Simulation summary

Crystal & Space group & System & Theory & Volume per atom [Å3/atom] & measured \\
\hline
Heusler Co$_2$VGa & - & - & RPBE & 12.3 & volume 12.08 Å³/atom (diffraction) \\
Sr$_2$LaAlO$_5$ & Fmmm, No. 69 & - & r²SCAN & 14.3 & - \\
GeSi$_2$O$_6$ & C2/c, No. 15 & - & r²SCAN & 14.0 & - \\
TaGeW$_2$Si$_2$ & Amm2, No. 38 & external pressure of 20 GPa & GGA-PBEsol & 13.7 & - \\